Calculated properties

1. Cu<sub>2</sub>O<sub>6</sub>Se (No. 5): r²SCAN+rVV10 volume 11.0 Å³/atom
2. C<sub>2</sub>N<sub>4</sub>O<sub>4</sub>S<sub>3</sub> (No. 15), pressurized to 4.5 GPa: r²SCAN+D3(BJ) volume 12.4 Å³/atom; vs lab value: C2N4O4S3 (C2/c) at ambient pressure: volume = 15.61 Å³/atom (293 K, diffraction)
3. Mn<sub>4</sub>MgGe<sub>3</sub> (No. 129): DFT (r2SCAN) volume 16.7 Å³/atom
4. Zn3Ga4 (R-3): DFT (r2SCAN) volume 16.1 Å³/atom